Computed values

With HSE, we obtain for an interstitial C atom in TiO2 glass (remark: this method missed its lab check; a learned potential made the glass; only 3 of 6 sites gave a value) a standard deviation over sites of the vertical level above valence band (charge +3 to +4) of 0.93 eV.
Experiment gives Ca2(BO3)Cl (P21/c) a volume of 14.96 Å³/atom (diffraction). With r²SCAN, we obtain for Ca2(BO3)Cl (P2_1/c) a volume of 14.9 Å³/atom.
Calculations on Y3IrPtAgIn3 (P-6) with r²SCAN yield a states at the Fermi level per eV per atom of its element (Y 4d) of 0.81, a states at the Fermi level per eV per atom of its element (Ir 5d) of 0.41, a states at the Fermi level per eV per atom of its element (Pt 5d) of 0.18, a states at the Fermi level per eV per atom of its element (Ag 4d) of 0.050, a states at the Fermi level per eV per atom of its element (In 5s) of 0.032 and a states at the Fermi level per eV per atom of its element (In 5p) of 0.61.
Calculations on NaBC (P-6m2) with mBEEF yield a hole mass (harmonic mean over directions) of 0.387 m_e.
Measurements on ZnSe (F-43m) find a defect level above the valence band of 111 meV (for N, acceptor, activation energy) and a defect level above the valence band of 90 meV (for N, acceptor, approximate). With HSE, we obtain for N on Se's site in wurtzite ZnSe (P63mc) a transition level above valence band (0/-1) of 0.11 eV and a transition level below conduction band (0/-1) of 2.35 eV.
Calculations on the NaNO3(0001)/Tm2O2S(0001) interface with r²SCAN+rVV10 with HSE06 band edges (remark: 4f levels left out) yield a valence offset (film less substrate) of -2.05 eV and a conduction offset (film less substrate) of -1.05 eV.
Calculations on C7H5Cl2O2Re (P2_1/m) with r²SCAN+rVV10 yield a shear modulus of 5.9 GPa, a Young's modulus of 15.3 GPa, a Poisson ratio of 0.29, a density of 2.95 g/cm³, a hydrostatic bulk modulus of 12.4 GPa and a universal anisotropy index of 3.1.
Calculations on a Ba2Pt2Ag(011) slab (Immm) (outermost layer Ag, subsurface Pt) with r²SCAN yield a work function of 3.45 eV.
With r²SCAN+rVV10, we obtain for Cs2RbRuCl6 (Fm-3m) an energy above hull of 27 meV/atom, a cohesive energy of 3.46 eV/atom and a density of 3.54 g/cm³.
Calculations on Ba3In2As4 (C2/c) with r²SCAN and r²SCAN+rVV10 yield a static dielectric constant of 18.7.
With r²SCAN with spin–orbit coupling, we obtain for p-type transport in CdIn2GeAs4 (I-42m) (remark: The undoped crystal's own electrons and holes change the coefficient by 10 μV/K or more up to 10¹⁸ per cm³ at 300 K, up to 10¹⁹ at 600 K and up to 10¹⁹ at 900 K, and the second set's often at heavier doping and lower temperature too. Those values, of which some even have their sign reversed, hang on the gap, and on giving electrons and holes the same relaxation time. r2SCAN usually makes a gap too narrow. HSE06 gives these bands a gap of 0.44 eV) a highest power factor over relaxation time (300 K) of 7.7 ×10¹⁰ W/(m K² s), a highest power factor over relaxation time (600 K) of 27 ×10¹⁰ W/(m K² s) and a highest power factor over relaxation time (900 K) of 51 ×10¹⁰ W/(m K² s).
With r²SCAN+U, we obtain for La4Ti9Si4O30 (C2/m) an elastic constant (C44) of 54.5 GPa, an elastic constant (C55) of 70.1 GPa, an elastic constant (C66) of 92.9 GPa, an elastic constant (C15) of 1.0 GPa, an elastic constant (C25) of 0.8 GPa and an elastic constant (C35) of -1.5 GPa.
Calculations on BaIn2 (Imma) with GGA-PBEsol yield an electron-phonon coupling constant λ of 0.193 and an electrons' mean free path at 300 K of 14.13 nm.
With r²SCAN+U, we obtain for MgFeF4 (Cmmm) a mean electron effective mass of 4.00 m_e.
With r²SCAN+U, we obtain for VO2 (C2/c) an elastic constant (C44) of 73.3 GPa, an elastic constant (C55) of 61.8 GPa, an elastic constant (C66) of 51.0 GPa, an elastic constant (C15) of 5.5 GPa, an elastic constant (C25) of 2.4 GPa and an elastic constant (C35) of 2.3 GPa.
Calculations on a Cu vacancy in copper(I) tetrabromoaluminate (P-42c) with r²SCAN+rVV10 with HSE06 band edges (remark: further charges may be stable) yield an emission width at 300 K (electron capture at charge 0) of 0.31 eV.
Calculations on a VW4Si3(101) slab (I4/mcm) (10.7 Å film) with PET-OMat-S (machine-learned potential) yield a surface energy of 2.30 J/m2.
With GGA-PBEsol, we obtain for TaIrCoAl (P4mm) a calculated band gap of 0.00 eV.
With HSE, we obtain for bismuth orthoborate (P2_1/c) a calculated band gap of 4.43 eV.
With r²SCAN+rVV10, we obtain for Nb-Ti-La-O glass (cation ratio Nb:Ti:La = 51:27:22) (remark: a learned potential made the glass) a harmonic heat capacity (500 K) of 0.557 J/(g K) and a harmonic heat capacity (600 K) of 0.576 J/(g K).
With r²SCAN, we obtain for an YMg2Si2(10-11) slab (P-3m1) a work function of 4.05 eV.
Calculations on Cs2RbBAs2 (C2/c) with r²SCAN+rVV10 yield a bulk over shear modulus of 2.36, a longitudinal sound speed of 2.60 km/s, a transverse sound speed of 1.35 km/s, a mean sound speed of 1.51 km/s, a Debye temperature of 135 K and a minimum lattice thermal conductivity of 0.27 W/(m K).
With r²SCAN, we obtain for CuMnGaSe3 (Cm) a quadrupole coupling size (Mn) of 10.7 MHz, a highest NQR line (Mn) of 3.10 MHz, a field gradient Vzz (Ga) of -3.86 ×10²¹ V/m², a field gradient's asymmetry (Ga) of 0.38, a quadrupole coupling size (Ga) of 15.9 MHz and a highest NQR line (Ga) of 8.16 MHz.
Calculations on Sc4ZrRh5 (P4/mmm) with r²SCAN yield a reflectance (450 nm) of 31 %, a reflectance (550 nm) of 43 %, a reflectance (633 nm) of 55 % and a reflectance (650 nm) of 56 %.